Simulation summary

* PuY$_{2}$LaO$_{8}$ in Cmmm: DFT-r2SCAN m$_{e}$* along c 14 m_0, electron m* (∥ b) 33 m_0, electron effective mass along a 43 m_0
* Ga$_{5}$InTe$_{4}$S$_{2}$ in Cm, I substitutional on Te (site 3 of 4), 12.5% I substitution: r2SCAN+D3(BJ) cell length a 17.42 Å, length of lattice vector b 4.033 Å, c 10.45 Å, mean dopant-site bond length (CN = 3) 2.887 Å, ΔV$_{atom}$/V$_{atom}$ 1.833 %
* CuIrCaSi$_{2}$ in I-4m2: DFT-r2SCAN unscreened Drude ħω_p 5.13 eV, unscreened plasma energy (minimum over polarisation directions) 4.82 eV, position of the lowest plasmon resonance 17.16 eV, quasi-static Q$_{LSPR}$ (−ε$_{1}$/ε$_{2}$) at 633 nm 1.1, solar-weighted absorptance of an optically thick sample 37 %, visible transmittance T$_{vis}$ at a film thickness of 10 nm 49 %
* MgBa in Imma: DFT-r2SCAN resistivity–mean free path product along the worst axis 21.6 ×10⁻¹⁶ Ω m²
* V$_{2}$O$_{5}$ in I-4: r2SCAN+U magnetization M 0.00 μ_B/atom
* Ba$_{3}$Po$_{2}$Se in P-3m1: r2SCAN+rVV10 polonium electric field gradient (V$_{zz}$) 4.95 ×10²¹ V/m², EFG asymmetry (Po) 0.00, selenium electric field gradient (V$_{zz}$) -2.27 ×10²¹ V/m², EFG asymmetry (Se) 0.00
* FeMoNb$_{4}$ in P4/mmm: r2SCAN + spin-orbit coupling Fe orbital magnetic moment (spin quantization axis along c) 0.039 Bohr magnetons, orbital moment μ$_{L}$ of Fe for spins parallel to the a axis 0.040 Bohr magnetons
* MoWSe$_{2}$S$_{2}$ in P-6m2, S vacancy defect: r2SCAN+rVV10 with HSE06 band edges (remark: further charges may be stable) zero-phonon line for hole capture in charge state -1 1.01 eV, Franck-Condon shift d$_{FC}$ for capture of a hole by a center of charge -1 0.11 eV, avg. phonon energy (h⁺ capture at q = -1) 22 meV, Huang–Rhys factor (lower bound) for hole capture in the -1 charge state 4.8, classical barrier height E$_{b}$ for nonradiative h⁺ capture at q = -1 1.89 eV, luminescence peak if a centre of charge -1 captures a hole radiatively 0.90 eV
* Fe4Pt in I4/m, (110) surface, 4.6 Å film: HISS computed energy band gap 0.00 eV
* LaSbS$_{2}$F$_{2}$ in Pmn2$_{1}$, +1.5% (001) biaxial strain: DFT-r2SCAN computed energy band gap 2.02 eV
* TlHCl$_{2}$ in I4/mcm: r2SCAN+rVV10 ΔE$_{hull}$ 0.0 meV/atom, atomization energy per atom 2.76 eV/atom, crystal density 4.85 g/cm^3, formation energy per atom including spin-orbit coupling -0.884 eV/atom
* Au$_{3}$Cu$_{4}$Rh in I4/mmm: DFT-r2SCAN formation energy per atom -0.03 eV/atom
* VGaO$_{4}$ in C2/m, N substitutional on O, crystallographic site 4i, (x, y, z) = (0.14, 0, 1.0): r2SCAN with HSE06 band edges emission FWHM at room temperature for electron capture in charge state 0 0.70 eV
* In$_{4}$PtRuSr$_{2}$ in Amm2: DFT-r2SCAN DOS at the Fermi level (SOC included) 0.56 per eV per atom
* SnCo$_{3}$CaGe in P-6m2: mBEEF (remark: doubtful: it includes the strain energy of another functional's geometry) formation energy per atom -0.15 eV/atom
* KLuO$_{2}$ in R-3m: MS2 computed energy band gap 1.05 eV
* AlGaN$_{2}$ in Cm, +0.75% (100) biaxial strain: GLLB-SC computed smallest valence-to-conduction band gap at the same k-point 4.477 eV
* WTaS$_{3}$Se in Pm, 2D form, layer count 1: rVV10 cleavage energy E$_{cl}$ 0.48 J/m2
* Sr$_{3}$O$_{5}$C in I4/mcm, electrons as charge carriers: r2SCAN + spin-orbit coupling Seebeck coefficient (1e+18 cm⁻³ doping, 600 K) -785 μV/K, Seebeck coefficient (1e+19 cm⁻³ doping, 600 K) -587 μV/K, Seebeck coefficient (1e+20 cm⁻³ doping, 600 K) -388 μV/K, Seebeck coefficient (1e+21 cm⁻³ doping, 600 K) -186 μV/K
* Cu$_{3}$Pd$_{4}$H$_{3}$ in I4mm, spin-orbit: if heavy: DFT-r2SCAN logarithmic average phonon frequency ω$_{log}$ 33.3 meV, defect-free London length λ$_{L}$ calculated with r2SCAN, including the spin-orbit correction if any 43 nm, intrinsic coherence length ξ$_{0}$ (r²SCAN, SOC-corrected where applicable) 1999 nm, r2SCAN Fermi-surface spread of the superconducting gap Δ$_{k}$, including any spin-orbit correction 168 %, λ⟨ω²⟩ (r2SCAN, with any SOC correction) 943 meV²
* WN$_{2}$ in Fm-3m: PET-OMat-S (machine-learned potential) volume per atom 10.1 Å^3/atom [experiment: WN2 (R-3m): volume 13.18 Å³/atom (diffraction)]
* RbO$_{4}$Br in Pnma: MGGAC (remark: doubtful) directionally averaged hole effective mass (harmonic mean) 6.715 m_0
* VRaLiF$_{6}$ in C2: r2SCAN+U ΔE$_{hull}$ 33 meV/atom, crystal density 4.75 g/cm^3, formation energy per atom including spin-orbit coupling -3.517 eV/atom
* BaNi2Cu in R3m: DFT-r2SCAN magnetization M 0.14 μ_B/atom
* Hg$_{5}$SeTe$_{4}$ in I-4m2, shear strain of +5.4% between the [001] and [110] directions: PET-OMat-S (machine-learned potential) strain energy E$_{s}$ 6.628 meV/atom, τ 1.071 GPa
* Im-3m Fe(110) on Fm-3m Co2MnSi(110): r2SCAN+rVV10 interfacial work of separation 5.45 J/m2, shortest interatomic distance across the interface 2.41 Å, interfacial contact potential 0.32 eV
* K$_{2}$Na$_{2}$Sb$_{2}$F$_{10}$·3H$_{2}$O in Cmcm: DFT-r2SCAN computed minimum direct band gap 5.30 eV, computed energy gap including spin-orbit interaction 5.20 eV
* PtSrSbO$_{6}$ in P312: DFT-r2SCAN N(E$_{F}$) 0.56 per eV per atom
* orthorhombic Ni$_{2}$Ge(101)/trigonal Ge$_{2}$Sb$_{2}$Te$_{5}$(0001): r2SCAN+rVV10 (remark: this method failed a lab check: work of separation) interfacial work of separation 0.96 J/m2
* BeHgZn2Se4 in R3m: DFT-PBEsol electron effective mass 0.06 m_0
* Al$_{8}$SbAs$_{7}$ in F-43m, Sb-on-Al antisite, 16e Wyckoff site, (x, y, z) = (0.62, 0.62, 0.62): r2SCAN with HSE06 band edges (remark: further charges may be stable) PL band width W(300 K) for hole capture by the 0 state 0.27 eV
* Bi$_{2}$SnBa$_{2}$(100) in Cmc2$_{1}$, d$_{slab}$ = 9.4 Å: r2SCAN+rVV10 E$_{vac}$ − E$_{VBM}$ 3.06 eV